- wolframite indium tantalate (P2/c): r2SCAN, Reuss's bound at 300 K bulk modulus B_0 185 GPa [experiment: bulk modulus = 179 GPa (powder, X-ray diffraction under pressure)]
- monoclinic PuFr₃F₇ (Cm): r2SCAN shifted to the HSE06 gap E_onset (direct absorption, α = 1/μm) 6.12 eV, calculated E_onset − E_g 2.19 eV, E_onset (direct absorption, α = 10/μm) 6.62 eV, absorption coefficient at 589 nm from direct transitions 0.00 per μm, maximum theoretical PV efficiency for a 0.5-micrometer-thick absorber (direct absorption only) 0.0 %
- FeCo2Zn (Fm-3m): r²SCAN mean density of states in a window of roughly ±0.2 eV centred on E_F 0.852 states/eV per atom, average v_F 3.049 10⁵ m/s, electron spin polarization in an energy window around E_F -63.06 %, Hill shear modulus 71.30 GPa, VRH Young's modulus 188.9 GPa, stiffness matrix element C11 208.4 GPa
- CsTlTe (P3m1): GGA-PBEsol calculated largest eigenvalue gap in the neighborhood of the Fermi level 1.535 eV, calculated HOMO-LUMO energy gap ΔE_HL 1.535 eV
- monoclinic IrY₆S₅ (C2/m): r²SCAN stiffness matrix element C11 142 GPa, stiffness matrix element C12 42.4 GPa, stiffness matrix element C13 50.9 GPa, stiffness matrix element C22 141 GPa, stiffness matrix element C23 52.0 GPa, stiffness matrix element C33 130 GPa
- antiperovskite Rb₃OBr: r2SCAN+SOC (remark: The undoped crystal's own electrons and holes change the coefficient by 10 μV/K or more up to 10¹⁸ per cm³ at 600 K and up to 10¹⁹ at 900 K, and the second set's often at heavier doping and lower temperature too. Those values, of which some even have their sign reversed, hang on the gap, and on giving electrons and holes the same relaxation time. r2SCAN usually makes a gap too narrow. HSE06 gives these bands a gap of 1.61 eV) Seebeck coefficient at zero doping and T = 600 K -366 μV/K, Seebeck coefficient at zero doping and T = 900 K -233 μV/K
- orthorhombic Ag₃Au₂ (Immm): GGA-PBEsol bulk modulus B_0 141 GPa
- orthorhombic Ti₃Am₂K₂O₁₀ (Fmm2): r²SCAN effective mass of electrons 7.10 m_e